Simulation summary

rhombohedral At1 Cs1 O3 in R3m | r2SCAN | computed band gap: 2.64 eV
rhombohedral Li1 Mg1 P1 in R-3m | evGW@r²SCAN | computed band gap: 2.86 eV [expt.: Li1 Mg1 P1 (F-43m): optical gap 2.43 eV (taken as a direct gap, at an unstated temperature)]
tetragonal Bi1 Cs2 F5 O1 in I4mm | HSE06 | computed band gap: 3.89 eV
rhombohedral Cd1 S1 Se4 Zn4 in R3m | HSE06 | computed band gap: 1.86 eV
tetragonal Ce1 Rb1 Se4 in P4/nbm | r²SCAN+rVV10 | computed band gap: 0.53 eV
monoclinic Br1 C2 Cl1 La2 N4 in Pm, 1 + 1 superlattice | r2SCAN | computed band gap: 3.68 eV
orthorhombic C4 Nb1 Si3 in Amm2, at 6 GPa | HSE06 | computed band gap: 0.00 eV
monoclinic Co1 Ni2 Se4 in C2/m | HSE06 | computed band gap: 0.00 eV
InGaSTe in Pm | HSE06 | computed band gap: 1.37 eV
tetragonal carbon ditelluride (CTe2) in P4_2/mnm | M06 | computed band gap: 2.05 eV
rhombohedral Mo1 S6 V2 in R-3 | r²SCAN+rVV10 | computed band gap: 0.00 eV
trigonal Br6 K1 Pb1 Pm1 in P-31c | r²SCAN+rVV10 (remark: 4f levels left out) | computed band gap: 4.44 eV
monoclinic Dy2 Er1 Li3 Se6 in C2/m | r2SCAN (remark: 4f levels left out) | computed band gap: 1.98 eV
tetragonal Cl4 F2 Os1 Rb2 in I4/mmm | r²SCAN+rVV10 | computed band gap: 0.90 eV
triclinic Fe1 Ge1 S4 Sn2 in P1 | HSE06 | computed band gap: 2.15 eV
NbB3O6 in Pm | HSE06 | computed band gap: 2.15 eV
monoclinic As1 F1 O1 in P2_1 | HSE06 | computed band gap: 5.43 eV
tetragonal Ac1 Mg2 Si2 in P4/mmm | PBEsol | computed band gap: 0.00 eV
NdGaN2 in I-42d | HSE06 (remark: 4f levels left out) | computed band gap: 2.93 eV
tetragonal As1 K1 Mg1 in P4/nmm | HSE06 | computed band gap: 1.94 eV
monoclinic Ca2 O11 P3 V1 in P2_1/c | HSE06 | computed band gap: 3.44 eV
tetragonal Pt4 W1 in I4/m | HSE03 | computed band gap: 0.00 eV
rhombohedral Cu3 Na2 P2 Rb1 in R-3m | HSE06 | computed band gap: 1.42 eV
monoclinic caesium hydrogen sulphate (CsHSO4) in P2_1/m | r2SCAN | computed band gap: 6.49 eV
hexagonal Mo3 Se8 W1 in P-6m2 | HSE06+D3 | computed band gap: 1.12 eV
orthorhombic Cr1 Fe1 Mn1 Ni5 in Immm | PBEsol+SOC (remark: doubtful) | computed band gap: 0.00 eV
hexagonal C1 Ta2 Zr1 in P6_3/mmc, on the lattice of ZrW2C | HSE12s+SOC | computed band gap: 0.00 eV
L12 Fe3Pt(311) surface in Pm-3m, 6.6 Å film | LDA | computed band gap: 0.00 eV
MgMnSi in P4/nmm, +2.4% uniaxial strain along [001] | MVS | computed band gap: 0.00 eV
monoclinic iron orthotantalate (FeTaO4) in P2/c | HSE06 | computed band gap: 3.66 eV
C26H32N2 in P-1 | r²SCAN+rVV10 | computed band gap: 1.85 eV
triclinic calcium pyrovanadate (Ca2V2O7) in P-1, +2% biaxial strain in the (001) plane, other dimensions held | HSEsol | computed band gap: 4.43 eV [expt.: unstrained Ca2V2O7 (P-1): band gap 2.67 eV (powder, UV-visible absorption edge)]